Calculated properties

crystal & symmetry & case & functional & remark & highest optical phonon frequency at Γ [cm^-1] & lab value \\
\hline
Pd2PtCu & P4/mmm & using the Pd2PtAu cell parameters & PBEsol & without LO-TO splitting & 179 & - \\
MgPd5As & P4/mmm & - & PBEsol & without LO-TO splitting & 257 & - \\
dipotassium telluride & Cmcm & - & PET-OMat-S (machine-learned potential) & without LO-TO splitting & 137 & - \\
NbTaWMo & Cmm2 & - & PET-OMat-S (machine-learned potential) & without LO-TO splitting & 219 & - \\
ScIn2S4 & Imma & - & r²SCAN & without LO-TO splitting & 307 & - \\
V4NbB4 & I4/m & - & PBEsol & without LO-TO splitting & 689 & - \\
LaZrPO6 & P312 & - & r²SCAN & without LO-TO splitting & 743 & - \\
Ba3Te2S & P-3m1 & - & r2SCAN+rVV10 & without LO-TO splitting & 190 & - \\
Ta3Nb4Ru6 & R-3m & - & PET-OMat-S (machine-learned potential) & without LO-TO splitting & 277 & - \\
RuTaO4 & P2/c & - & PBEsol & without LO-TO splitting & 758 & - \\
Sn4SeTe3 & R-3m & - & r²SCAN & without LO-TO splitting & 140 & - \\
Sr2MgBiSb & Cmc21 & - & r2SCAN+rVV10 & without LO-TO splitting & 245 & - \\
Ag2ZnTiTe4 & I-4 & - & r²SCAN & without LO-TO splitting & 273 & - \\
VRh7 & Fm-3m & - & PET-MAD-S 1.6 (machine-learned potential) & without LO-TO splitting & 259 & - \\
FeB-type HfSi & Pnma & at 2.5 GPa & PBEsol & without LO-TO splitting & 422 & - \\
α-cadmium diphosphide & - & +1.2% biaxial strain parallel to (001) & PBEsol & without LO-TO splitting & 455 & unstrained CdP2 (P43212): highest zone-centre phonon 465.7 cm⁻¹ (single crystal, infrared reflectance) \\